First-principles data

Ca2PbTeO6 (R3) was studied in r2SCAN meta-GGA, where its shortest Te–O distance equals 1.92 Å, its shortest Ca–O distance equals 2.30 Å and its shortest Pb–O distance equals 2.34 Å. Sn(101) (I41/amd) deposited on Sc2Si2O7(110) (C2/m) was studied in r2SCAN+rVV10 (remark: this method failed a lab check: work of separation), where its work of separation equals 0.408 J m-2. Within r2SCAN with HSE06 band edges, TaB2 on CdSe(10-10) (remark: this method failed a lab check: a barrier's change between two contacts on one III–V crystal; this method failed a lab check: a barrier's change between two nitrides or other such compounds on Si or Ge) is found to have a φBn of -0.372 eV and a φBp of 1.79 eV. triclinic C22H34Co2N2O20 (P-1) was studied in r2SCAN+rVV10, where its elastic constant C44 equals 15.0 GPa, its elastic constant C55 equals 6.8 GPa, its elastic constant C66 equals 10.4 GPa, its elastic constant C14 equals -4.5 GPa, its elastic constant C15 equals 1.5 GPa and its elastic constant C16 equals 2.2 GPa. chalcopyrite lithium gallium ditelluride was studied in r2SCAN meta-GGA, where its V/N equals 30 A^3/atom. Within BEEF-vdW, full-Heusler Ru2MnGe is found to have a ΔEf of -0.3 eV/atom. Sr4In2N (I41/amd) was studied in r2SCAN meta-GGA, where its bulk modulus K equals 37 GPa. cubic Pt-Ni compound Pt7Ni (Fm-3m) (uniaxial strain ε = -2% along [111]) was studied in PBEsol+DMFT, where its max. long-lived d moment (PM state) equals 0.764 μ_B and its largest unscreened (instantaneous) d-shell local moment equals 1.055 μ_B. cubic Ag-Sn-Bi compound Ag4SnBi (F-43m) was studied in r2SCAN+SOC, where its V/N equals 21 A^3/atom. a bilayer with InOBr on top of In2Se3-down was studied in r2SCAN+rVV10 with HSE06 band edges (remark: this method failed a lab check: barrier for holes), where its band offset VBM(In2Se3-down) − VBM(InOBr) equals 2.45 eV. Within r2SCAN meta-GGA, hexagonal Mn2CoPo3 (P63/mcm) is found to have a shear modulus of elasticity of 19 GPa and a Young's modulus (Y) of 52 GPa. monoclinic Ca-Cu-In compound Ca8Cu2In (C2/m) was studied in r2SCAN meta-GGA, where its mean Ca Bader volume equals 20.2 Å^3, its mean Cu Bader volume equals 58.4 Å^3 and its mean In Bader volume equals 72.4 Å^3. monoclinic V-Co-Pt compound V2Co3Pt4 (C2/m) was studied in r2SCAN meta-GGA, where its plasma frequency ωp equals 3.38 eV, its √⟨v_F²⟩ equals 2.77 ×10⁵ m/s, its figure of merit ρ0λ equals 13.4 ×10⁻¹⁶ Ω m², its smallest principal plasma frequency equals 2.99 eV, its largest intraband plasma frequency equals 3.83 eV and its ρ × λ (best axis) equals 10.4 ×10⁻¹⁶ Ω m². Within GGA-PBEsol, tetragonal magnesium mercury manganese telluride MgHg2MnTe4 (P-4m2) (remark: not the ground state) is found to have a C13 of 35.37 GPa, a C33 of 48.53 GPa, a C44 of 16.85 GPa, a highest spin magnetic moment among all atomic sites of 4.310 μ_B, an isotropic Poisson ratio (VRH) of 0.363 and a longitudinal acoustic velocity (polycrystalline average) of 3.033 km s⁻¹. Within r2SCAN meta-GGA, CaPdGaGe2 (I-4m2) is found to have an ε′(633 nm) of 2.2 and an imaginary part of the relative permittivity at 633 nm of 19. Within diffusion Monte Carlo on cohesion (with LDA's fixed nodes, against r2SCAN+rVV10), rhombohedral Ba2NF (R-3m) is found to have a DMC correction to E_coh of -0.25 eV/atom. Ba3Cu2Sb4 (C2/m) was studied in r2SCAN+rVV10, where its V/N equals 31 A^3/atom. Within HISS, Cu3Au-type Mn3Ge (remark: doubtful) is found to have a minimum optical phonon frequency ω_min at the Γ point (imaginary modes negative) of 148.0 cm-1. triclinic rubidium cobalt oxide Rb5Co2O4 (P-1) was studied in r2SCAN meta-GGA, where its shear modulus of elasticity equals 9.5 GPa, its Young's modulus (Y) equals 25.6 GPa, its Poisson's ratio ν equals 0.35, its density equals 4.01 g/cm³, its modulus of hydrostatic compression equals 27.0 GPa and its universal anisotropy index (5G_V/GR + KV/KR − 6) equals 1.3. Within GGA-PBEsol, monoclinic Fr2Ag4Cu2TeS3 (Cm) is found to have a ΔEf of -0.4 eV/atom. NaAlSe2 (I4/mcm) was studied in B3LYP, where its V/N equals 25 A^3/atom. Experimentally, NaAlSe2 (C2/c) has a volume of 24.88 Å³/atom (diffraction). Within r2SCAN meta-GGA, Mg2Cu (Fddd) is found to have a plasma frequency ωp of 5.75 eV, a √⟨v_F²⟩ of 8.97 ×10⁵ m/s, a figure of merit ρ0λ of 14.0 ×10⁻¹⁶ Ω m², a smallest principal plasma frequency of 5.20 eV, a largest intraband plasma frequency of 6.33 eV and a ρ × λ (best axis) of 12.0 ×10⁻¹⁶ Ω m². trigonal platinum nickel silicide Pt2Ni3Si4 (P3m1) was studied in PET-OMat-S (machine-learned potential), where its Hill-averaged shear modulus GH equals 19.72 GPa, its polycrystalline Young's modulus (Hill) equals 56.64 GPa, its C11 equals 168.7 GPa, its C12 equals 142.2 GPa, its C13 equals 131.8 GPa and its C33 equals 184.3 GPa. tetragonal Sr-Pd-Au compound SrPd4Au2 (I4/mmm) was studied in r2SCAN meta-GGA, where its L* value equals 77, its a* (CIELAB colour) equals 2, its CIELAB b* (+ yellow, − blue) equals 7 and its C* equals 7.